When P-site Si (Si_{P}) in rhombohedral boron subphosphide (B6P) [R-3m, rhombohedral] (in the growth that favours it most) is calculated with r2SCAN with HSE06 band edges (remark: further charges may be stable), the formation energy E_f of the defect with charge -1 for a Fermi level at the top of the valence band is 1.37 eV.
We ran r2SCAN+rVV10 on monoclinic C12H12CoN8 [P21/c, monoclinic] and found that its average partial charge on cobalt by Bader partitioning is 1.35 e, its average partial charge on carbon by Bader partitioning is 0.03 e, its average partial charge on nitrogen by Bader partitioning is -0.49 e and its average partial charge on hydrogen by Bader partitioning is 0.19 e.
When La3PTe2 [P-3m1] is calculated with r2SCAN+rVV10, the worst-axis ρ_0λ is 24.6 ×10⁻¹⁶ Ω m².
When monoclinic Rb6I2Cl3 [C2/m, monoclinic] is calculated with r2SCAN+rVV10, the number of electrons per f.u. not assigned to any atom is 0.48.
When antifluorite magnesium stannide is calculated with r²SCAN, the shear modulus G is 36.5 GPa, the Young's modulus E is 86.6 GPa, the Poisson's ratio σ is 0.19, the D_calc is 3.60 g/cm3, the bulk modulus (K) is 46.1 GPa and the A_U is 0.07. When it is measured, the shear modulus is 34.2 GPa (Voigt average from measured stiffnesses), the density is 3.53 g/cm³ (antifluorite) and the bulk modulus is 41.3 GPa (single crystal, from measured single-crystal elastic constants).
We ran r²SCAN on cubic HfOs [Pm-3m, cubic] and found that its color coordinate L* is 77, its CIELAB red-green coordinate a* is -1, its b* coordinate in CIELAB colour space is -5 and its colour coordinate C* (CIELAB) is 5.
When tetragonal iridium monoboride (IrB) [P4/nmm, tetragonal] is calculated with HSE06, the calculated band gap E_g is 0.00 eV.
We ran r²SCAN on rhombohedral Sr7CaPd2O12 [R32, rhombohedral] and found that its distance to the convex hull is 0.0 meV/atom, its energy of cohesion is 5.07 eV per atom and its D_calc is 5.51 g/cm3.
When a random substitutional alloy of MnPt1−xRhx (x = 0.5) [Pm-3m, cubic] is calculated with r²SCAN, the mixing energy per atom (ΔE_mix) is 36.7 meV/atom, the Ω (regular solution model) is 0.294 eV per shared site, the net spin moment m_s is 0.00 μ_B/atom, the D_calc is 11.69 g/cm3 and the excess volume relative to Vegard's law is 0.6 %.
When NiSc6Se5 [C2/m] is calculated with r²SCAN, the K_0 is 72 GPa.
We ran r²SCAN on orthorhombic Na3Ti2O2(PO4)2F [Fmm2, orthorhombic] and found that its electron effective mass along the a axis is 2.7 m0 and its conduction-band effective mass along c is 2.7 m0.
We ran HSE06 on tetragonal In2ZrBr6 [P4/mnc, tetragonal] and found that its high-frequency dielectric constant is 4.64, its refraction index is 2.15, its optical birefringence is 0.031, its below-gap reflectance is 0.134 and its electronic polarisability is 37.0 Å³ per formula unit.
We ran r²SCAN on monoclinic Sr3AlSi3 [C2/m, monoclinic] and found that its solar absorptance at zero transmittance is 56 %, its visible light transmission (VLT) through a 10 nm film is 29 %, its width of the energy range where the principal components of Re ε differ in sign is 0.00 eV and its mean ε2 over 800–2500 nm (interband only, no Drude term) is 16.
When monoclinic Pd5Au5Al2 [C2/m, monoclinic] is calculated with r²SCAN, the mean ε2 over 800–2500 nm (interband only, no Drude term) is 31.
When Hf4CdGaBi2N2 [P63/mmc] is calculated with r²SCAN, the formation energy from the elements is -0.85 eV per atom.
When a neutral Mg vacancy (V_{Mg}) in monoclinic MgY2ZrO6 [P21/c, monoclinic] (40-atom cell, from the pure elements) is calculated with MACE-MPA-0 (machine-learned potential), the energy of formation is 7.87 eV.
When tetragonal RaIn2Po4 [I422, tetragonal] is calculated with r2SCAN+rVV10 shifted to the HSE06 gap, the calculated optical absorption onset relative to E_g is 0.86 eV, the direct optical absorption onset E_onset at 10 μm⁻¹ is 2.05 eV, the direct contribution to the absorption coefficient at 589 nm is 17 per μm and the limiting efficiency of a 0.5-micrometre-thick solar cell based on the direct absorption spectrum is 11.2 %.
When monoclinic CsKBeBr4 [P21/m, monoclinic] is calculated with r2SCAN+rVV10, the distance to the convex hull is 0.0 meV/atom, the energy of cohesion is 3.36 eV per atom and the D_calc is 3.74 g/cm3.
We ran r²SCAN on MgZnSe2 [R3m] (+3% biaxial strain in the (0001) plane) and found that its direction-averaged lattice contribution to the thermal conductivity at room temperature is 9.196 W/mK, its lattice thermal conductivity perpendicular to the c axis at room temperature is 9.538 W/mK, its c-axis lattice thermal conductivity at room temperature is 8.511 W/mK and its Tr(κ_L)/3 at room temperature with zero isotopic mass variance is 9.581 W/mK.
When Mn2W7 [P-3m1] is calculated with PET-OMat-S (machine-learned potential), the formation energy from the elements is 0.11 eV per atom.
When rhombohedral MgVO3 [R-3, rhombohedral] (spins ferromagnetic) is calculated with PBEsol+SOC, the magnetic moment per atom is 0.20 μ_B/atom.
We ran HSE06+D3 on rhombohedral Sn12PoS23 [R3, rhombohedral] and found that its V/N is 22.4 Å³/atom.
We ran r2SCAN with hybrid band edges on amorphous GeO1.71N0.19 in contact with GaN (remark: a learned potential made the glass; this method failed a lab check: barrier for electrons) and found that its ΔE_c (barrier for electrons) is 0.736 eV.
We ran r²SCAN on monoclinic HfZrTiNi3PdAs4 [Pm, monoclinic] and found that its density of states at the Fermi level is 0.12 per eV per atom.